{"compound": "Ca3Co5O10", "space_group": "P-1", "method": "r²SCAN+U", "volume [Å³ per atom]": 11}
{"compound": "Li2HfF6", "space_group": "P-31m", "method": "r²SCAN0", "volume [Å³ per atom]": 11, "measured": "volume = 11.06 Å³/atom (293 K, diffraction)"}
{"compound": "In2La5Th", "space_group": "P4/mmm", "method": "DFT-r2SCAN", "volume [Å³ per atom]": 32}
{"compound": "AsCaRb", "space_group": "P4/nmm", "method": "r²SCAN+rVV10", "volume [Å³ per atom]": 34}
{"compound": "Br3ClLi4", "space_group": "Pm-3m", "method": "DFT-PBE", "volume [Å³ per atom]": 20}
{"compound": "gray antimony (Sb)", "method": "DFT-PBE", "volume [Å³ per atom]": 32, "measured": "volume = 30.20 Å³/atom (diffraction)"}
{"compound": "AlAs2B", "space_group": "R3m", "system": "(0001) plane strained biaxially by -2.25%", "method": "DFT-PBE", "volume [Å³ per atom]": 18}
{"compound": "Cs2PdBr4 (cesium tetrabromopalladate(II))", "space_group": "P4/mmm", "method": "r²SCAN+rVV10", "volume [Å³ per atom]": 41}
{"compound": "wurtzite ZnO", "space_group": "P63mc", "method": "DFT-PBEsol", "volume [Å³ per atom]": 12, "measured": "volume = 11.90 Å³/atom (293 K, diffraction)"}
{"compound": "H4O4PbZn", "space_group": "C2", "method": "r²SCAN+rVV10", "volume [Å³ per atom]": 10}
{"compound": "Na (sodium)", "space_group": "R-3m", "method": "DFT-PBEsol", "volume [Å³ per atom]": 36, "measured": "Na (Im-3m): volume = 37.71 Å³/atom (5 K, diffraction)"}
{"compound": "ErPt2", "space_group": "Fd-3m", "method": "DFT-PBE", "volume [Å³ per atom]": 19, "measured": "volume = 18.11 Å³/atom (diffraction)"}
{"compound": "Cl13Hf2Rb5", "space_group": "C2/m", "method": "DFT-r2SCAN", "volume [Å³ per atom]": 33}
{"compound": "VO2F (vanadium dioxyfluoride)", "space_group": "Cc", "method": "DFT-r2SCAN", "volume [Å³ per atom]": 12}
{"compound": "Al2As2InP", "space_group": "I-4m2", "system": "(001) plane strained biaxially by -0.75%", "method": "GFN1-xTB (tight binding)", "volume [Å³ per atom]": 23}
{"compound": "C2Li2Pd", "space_group": "P-3m1", "method": "DFT-r2SCAN", "volume [Å³ per atom]": 13}
{"compound": "NNbRu", "space_group": "P4/nmm", "method": "PET-OMat-S (machine-learned potential)", "volume [Å³ per atom]": 13}
{"compound": "K4Ba2Sb2O", "space_group": "I4/mmm", "method": "DFT-r2SCAN", "volume [Å³ per atom]": 33}
{"compound": "Eu2I2O", "space_group": "Ibam", "method": "DFT-r2SCAN", "volume [Å³ per atom]": 31}
{"compound": "LaYAl2O6", "space_group": "Imm2", "method": "MACE-MPA-0 (machine-learned potential)", "volume [Å³ per atom]": 11}
{"compound": "rock-salt NaF", "space_group": "Fm-3m", "method": "PBE+D3", "volume [Å³ per atom]": 12, "measured": "volume = 12.49 Å³/atom (341 K, diffraction)"}
{"compound": "CsHPd", "space_group": "Cmcm", "method": "DFT-r2SCAN", "volume [Å³ per atom]": 27}
{"compound": "Au4CsTh", "space_group": "R-3m", "method": "DFT-r2SCAN", "volume [Å³ per atom]": 32}
{"compound": "ZrCu2Zn", "space_group": "Fm-3m", "method": "PET-OMAD-S (machine-learned potential)", "volume [Å³ per atom]": 14, "measured": "volume = 14.75 Å³/atom (diffraction)"}